Task: estimate the DFT (r2SCAN) result for tetragonal Ag5 Rb1 Se3 (P4/nbm).
Answer: Rb 4p electron count per atom (filled states) 6.0, centroid of the occupied Rb 4p PDOS (EF = 0) -11.08 eV, Ag 4d electron count per atom (filled states) 9.8, centroid of the occupied Ag 4d PDOS (EF = 0) -3.94 eV, Se 4p electron count per atom (filled states) 4.9 and centroid of the occupied Se 4p PDOS (EF = 0) -2.56 eV

Q: What does r2SCAN+rVV10 give for C5H11Cl3GaN (P-1)?
A: The average volume per atom is 11.5 Å^3/atom.
In the lab, C5H11Cl3GaN (P-1) shows a volume of 12.06 Å³/atom (123 K, diffraction).

Task: estimate the DFT (r2SCAN) result for NaZnHP2O7 (P-1).
Answer: bandgap pressure coefficient αP 66.6 meV/GPa, calculated ∂Eg/∂(ln V) -4.27 eV, calculated volume deformation potential of the minimum direct band gap -4.57 eV and bulk modulus 64.1 GPa

Q: What does HSE06+D3(BJ) give for NbSnS4 (Pmmn)?
A: The DOS within ~0.4 eV of EF is 0.265 states/eV per atom.

Task: estimate the r2SCAN with HSE06 band edges result for rhenium monosilicide deposited on a-ZrO₂ (remark: a learned potential made the glass; doubtful).
Answer: barrier height ΦBp 3.87 eV

Task: estimate the DFT (r2SCAN) result for orthorhombic Ga2 Sr1 Zn4 (Cmmm).
Answer: Bader partial charge averaged over Sr sites 1.34 e, Bader partial charge averaged over Zn sites -0.09 e and Bader partial charge averaged over Ga sites -0.48 e

Task: estimate the DFT (r2SCAN) result for rhombohedral Ag3 Bi3 S8 Ti1 (R-3m).
Answer: zz component of the Ti electric-field-gradient tensor in its principal axis system 0.18 ×10²¹ V/m², asymmetry parameter of the electric field gradient at Ti 0.00, Ti quadrupolar coupling magnitude 1.08 MHz and highest NQR transition frequency for Ti 0.231 MHz

Task: estimate the hybrid DFT (HSE06) result for La3Si6N11 (P4bm).
Answer: high-frequency dielectric constant 4.86, refractive index 2.20, refractive index anisotropy (Δn) 0.066, reflectivity below the band gap 0.141 and clamped-ion polarisability 33.9 Å³ per formula unit

Task: estimate the DFT (r2SCAN) result for tetragonal Ge2 Ir4 Sc1 (P4₂/mnm).
Answer: σ_abs/V for a small spherical nanoparticle in water at λ = 400–700 nm 12 μm²/μm³ and σ_abs/V for a small spherical nanoparticle in water at λ = 700–1350 nm 3.9 μm²/μm³

Task: estimate the DFT (r2SCAN) result for monoclinic Al2 O7 Si1 Sr2 (P2₁) (T = 300 K).
Answer: κ_lat 4.0 W m-1 K-1, lattice thermal conductivity κ_pure of isotopically pure material 4.0 W m-1 K-1, lattice thermal conductivity at a grain size of 100 nm 2.6 W m-1 K-1, lattice thermal diffusivity (D_lat) 1.9 mm²/s, constant-volume heat capacity 2.14 MJ/(m³ K) and anharmonic phonon line width in % of frequency (heat-capacity-weighted average) 1.7

Task: estimate the hybrid DFT (HSE06) result for the (110) surface of Sr2AgAuO4 (C2/m) (ending in half a plane of SrAg over O, from the bulk band edges).
Answer: surface ionisation energy 3.04 eV

Q: What does DFT (r2SCAN) give for Tl2CaHgF6 (P-1)?
A: The zz component of the Tl electric-field-gradient tensor in its principal axis system is -3.07 ×10²¹ V/m², the asymmetry parameter of the electric field gradient at Tl is 0.59, the zz component of the Ca electric-field-gradient tensor in its principal axis system is -0.77 ×10²¹ V/m², the asymmetry parameter of the electric field gradient at Ca is 0.55, the Ca quadrupolar coupling magnitude is 0.757 MHz and the highest NQR transition frequency for Ca is 0.157 MHz.

Q: What does EAM (force field) give for tetragonal Cu1 Pt4 (I4/m) (remark: without LO-TO splitting)?
A: The highest Γ-point phonon frequency is 187 1/cm.

Q: What does MS-PBEl give for YPtAuAg (I-4m2)?
A: The average volume per atom is 18.5 Å^3/atom.

Q: What does DFT (r2SCAN) give for BiGaCrO6 (P42nm) (at 300 K)?
A: The frequency at which the normalised accumulated lattice thermal conductivity for 100 nm crystallites reaches 50% is 87 1/cm and the frequency at which the normalised accumulated lattice thermal conductivity for 100 nm crystallites reaches 90% is 221 1/cm.

Task: estimate the DFT (r2SCAN) result for TlRuF5 (C2/c).
Answer: Bader partial charge averaged over Tl sites 0.94 e, Bader partial charge averaged over Ru sites 2.21 e and Bader partial charge averaged over F sites -0.63 e

Q: What does DFT (r2SCAN) give for MgIn2Ga (Amm2)?
A: The calculated band gap is 0.00 eV.

Q: What does r2SCAN+rVV10 with HSE06 band edges give for cubic cadmium sulfide (111)B with a cubic aluminum arsenide (111)A overlayer, fit 3 (remark: not checked against measurements)?
A: The band offset VBM(film) − VBM(substrate) is 0.71 eV and the band offset CBM(film) − CBM(substrate) is 0.58 eV.

Task: estimate the DFT (r2SCAN) result for anticotunnite sodium sulfide.
Answer: S 3p electron count per atom (filled states) 5.4 and band center ε_3p − E_VBM of occupied S states -0.85 eV

Q: What does DFT (r2SCAN) give for the (1 0 0) facet of orthorhombic La₂Si₂O₇ (lanthanum disilicate) (Pnma)?
A: The surface ionisation energy is 6.95 eV.

Q: What does DFT (r2SCAN) give for the (10-10) facet of hexagonal Ga3 Sr2 Zn6 (P-62m) (20.0 Å thick film)?
A: The specific surface energy is 0.75 J/m^2.

Task: estimate the hybrid DFT (HSE06) result for monoclinic Ba1 I6 U1 (Cc).
Answer: calculated Eg^dir 2.50 eV

Q: What does PET-OMat-S (machine-learned potential) give for cubic Al7 Ni1 (Fm-3m)?
A: The formation energy per atom is -0.09 eV/atom.

Task: estimate the hybrid DFT (HSE06) result for orthorhombic Cl3 La2 O4 Ta1 (Pmmn).
Answer: calculated band gap 5.31 eV

Task: estimate the hybrid DFT (HSE06) result for C7H8ClNO3S (Cc).
Answer: calculated Eg^dir 5.16 eV and calculated Eg (with SOC) 5.10 eV

Task: estimate the DFT-PBEsol result for the Ge_{Ir} defect in A15 Nb₃Ir (on 1 of 8 sublattice sites).
Answer: DOS within ~0.4 eV of EF 0.781 states/eV per atom

Q: What does DFT (r2SCAN) give for cubic double perovskite SFMO?
A: The magnetization M is 0.40 μ_B/atom.
In the lab, Sr2FeMoO6 (tetragonal double perovskite, I4/m) shows a saturation moment per atom of 0.326 μB (5 K, 11.69% Fe/Mo antisite defects).

Task: estimate the DD-RSH-CAM result for the Nᵢ defect in orthorhombic C1 Ca4 N4 (Pnma).
Answer: trap level Et − Ev (+1/+2) 0.44 eV, trap depth Ec − Et (+1/+2) 2.99 eV, trap level Et − Ev (0/+1) 1.72 eV, donor ionization energy (0/+1) 1.70 eV, acceptor ionization energy (-1/0) 2.52 eV and trap depth Ec − Et (-1/0) 0.90 eV

Q: What does HSE06 with spin–orbit coupling give for hole transport in monoclinic Bi1 Br1 Cd1 S2 (C2/m)?
A: The Seebeck coefficient at 600 K and a carrier concentration of 1e+18 cm⁻³ is 716 μV/K, the Seebeck coefficient at 600 K and a carrier concentration of 1e+19 cm⁻³ is 518 μV/K, the Seebeck coefficient at 600 K and a carrier concentration of 1e+20 cm⁻³ is 325 μV/K and the Seebeck coefficient at 600 K and a carrier concentration of 1e+21 cm⁻³ is 148 μV/K.

Task: estimate the PET-OMat-S+D3(BJ) (machine-learned potential) result for monoclinic Pt1 S1 Se1 (C2/m) (remark: without LO-TO splitting).
Answer: highest Γ-point phonon frequency 331 1/cm

Q: What does DFT (r2SCAN) give for rhombohedral ordered Sn₀.₃₇₅Ge₀.₃₇₅Si₀.₂₅ (R3m)?
A: The unit cell dimension a is 4.197 angstrom, the c-axis lattice parameter is 41.70 angstrom, the ρ_calc is 4.936 g/cm^3 and the mean nearest-neighbour distance is 2.553 angstrom.

Task: estimate the DFT (r2SCAN) result for rhombohedral Hg1 La2 O6 Th1 (R-3m).
Answer: magnetization M 0.00 μ_B/atom